DFT results

formula, space group, functional, remark, bulk over shear modulus, longitudinal sound speed [km/s], transverse sound speed [km/s], mean sound speed [km/s], Debye temperature [K], minimum lattice thermal conductivity [W/(m K)], expt.
Gd3In5, "Cmcm, #63", r2SCAN meta-GGA, "metallic, and in good metals electrons carry most of the heat", 2.43, 3.38, 1.74, 1.95, 195, 0.43, -
Y6AgGa2, Immm, r2SCAN meta-GGA, "metallic, and in good metals electrons carry most of the heat", 1.55, 4.42, 2.60, 2.89, 286, 0.59, -
RhPt2Au, "R-3m, #166", r2SCAN meta-GGA, "metallic, and in good metals electrons carry most of the heat", 3.45, 4.01, 1.83, 2.07, 246, 0.69, -
Hf2AuZn6, "P-3m1, #164", r2SCAN meta-GGA, "metallic, and in good metals electrons carry most of the heat", 4.04, 3.79, 1.64, 1.85, 218, 0.62, -
Cu2HfIn, P63/mmc, r2SCAN meta-GGA, "metallic, and in good metals electrons carry most of the heat", 2.15, 4.51, 2.42, 2.70, 317, 0.81, -
NiIrS4, "P21/c, #14", r2SCAN meta-GGA, -, 1.43, 5.89, 3.54, 3.92, 468, 1.2, -
α-PbF2, "Pnma, #62", r2SCAN meta-GGA, -, 3.04, 2.96, 1.42, 1.59, 188, 0.51, "PbF2 (Fm-3m): mean speed of sound = 1.94 km/s (Debye-model mean phonon velocity); PbF2 (fluorite, Fm-3m): longitudinal speed of sound = 3.43 km/s (polycrystal), transverse speed of sound = 1.717 km/s (300 K, Hill average of single-crystal elastic constants, ultrasonic pulse); PbF2 (phase not stated): Debye temperature = 219 K"
HfPd6Ga, "P4/mmm, #123", r2SCAN meta-GGA, "metallic, and in good metals electrons carry most of the heat", 2.66, 4.76, 2.38, 2.67, 321, 0.86, -
Co2NbSn, "Fm-3m, #225", r2SCAN meta-GGA, "metallic, and in good metals electrons carry most of the heat", 2.19, 5.67, 3.02, 3.38, 411, 1.1, -
MgGa2Te2Se2, "C2, #5", r2SCAN+rVV10, -, 1.89, 3.59, 2.00, 2.23, 217, 0.45, -
Zr6VTe2, "P-62m, #189", r2SCAN meta-GGA, "metallic, and in good metals electrons carry most of the heat", 2.15, 4.92, 2.64, 2.95, 314, 0.73, -
Sc3Pd2Si3, Cmcm, r2SCAN meta-GGA, "metallic, and in good metals electrons carry most of the heat", 1.93, 6.36, 3.52, 3.92, 454, 1.1, -
Ni2AgSn4, R-3m, r2SCAN meta-GGA, "metallic, and in good metals electrons carry most of the heat", 2.14, 4.19, 2.25, 2.51, 276, 0.66, -
La4Ni3In16, "P4/mmm, #123", r2SCAN meta-GGA, "metallic, and in good metals electrons carry most of the heat", 2.05, 3.77, 2.05, 2.29, 236, 0.53, -
Ba3Mg2Cu2Sb4, P-3m1, r2SCAN+rVV10, -, 1.48, 4.04, 2.41, 2.66, 255, 0.51, -
Zr4CoRh3, "Pm, #6", r2SCAN meta-GGA, "metallic, and in good metals electrons carry most of the heat", 3.24, 5.03, 2.35, 2.65, 303, 0.80, -
HoPt2Si2, P4/nmm, r2SCAN meta-GGA, "metallic, and in good metals electrons carry most of the heat", 5.06, 4.24, 1.68, 1.90, 220, 0.64, -
LaMgPd4Al2, "R-3m, #166", r2SCAN meta-GGA, "metallic, and in good metals electrons carry most of the heat", 3.19, 4.51, 2.12, 2.39, 272, 0.71, -
LaRhAgGa2, "P4/nmm, #129", r2SCAN meta-GGA, "metallic, and in good metals electrons carry most of the heat", 2.93, 4.14, 2.01, 2.26, 247, 0.62, -
NbNi8RhAl2, "P4/mmm, #123", r2SCAN meta-GGA, "metallic, and in good metals electrons carry most of the heat", 2.08, 6.41, 3.47, 3.87, 508, 1.4, -
RbCuNb3Cl9, "P-1, #2", r2SCAN meta-GGA, -, 1.87, 3.34, 1.87, 2.08, 216, 0.48, -
MnCr2O4, "Fd-3m, #227", r2SCAN+U, -, 2.64, 7.58, 3.80, 4.26, 574, 1.7, -
ScPd2Ga3, P6/mmm, r2SCAN meta-GGA, "metallic, and in good metals electrons carry most of the heat", 2.15, 5.17, 2.77, 3.09, 362, 0.92, -
Ti4Rh5Pt4, "I4/m, #87", r2SCAN meta-GGA, "metallic, and in good metals electrons carry most of the heat", 2.38, 5.28, 2.74, 3.07, 373, 1.0, -
CsCrF4, "P-62m, #189", r2SCAN+U, -, 1.68, 3.94, 2.27, 2.53, 291, 0.71, -
Y3RhPt2Ga2Sn, "Amm2, #38", r2SCAN meta-GGA, "metallic, and in good metals electrons carry most of the heat", 2.82, 4.28, 2.10, 2.36, 258, 0.64, -
Mg8RhZn2, "C2/m, #12", r2SCAN meta-GGA, "metallic, and in good metals electrons carry most of the heat", 1.84, 5.11, 2.87, 3.19, 355, 0.84, -
Heusler Co2HfAl, -, r2SCAN meta-GGA, "metallic, and in good metals electrons carry most of the heat", 1.51, 5.59, 3.32, 3.67, 457, 1.2, -
MgZn3Te4, "I-42m, #121", r2SCAN+rVV10, -, 2.32, 3.84, 2.01, 2.25, 217, 0.46, -
Sr2NiHfO6, "Fm-3m, #225", r2SCAN+U, -, 1.59, 6.86, 4.01, 4.45, 579, 1.6, -
Ba9Bi3N2, "P-3m1, #164", r2SCAN+rVV10, "metallic, and in good metals electrons carry most of the heat", 1.62, 2.89, 1.68, 1.87, 169, 0.32, -
YScTe2, "P-3m1, #164", r2SCAN+rVV10, "metallic, and in good metals electrons carry most of the heat", 1.88, 4.42, 2.47, 2.75, 272, 0.57, -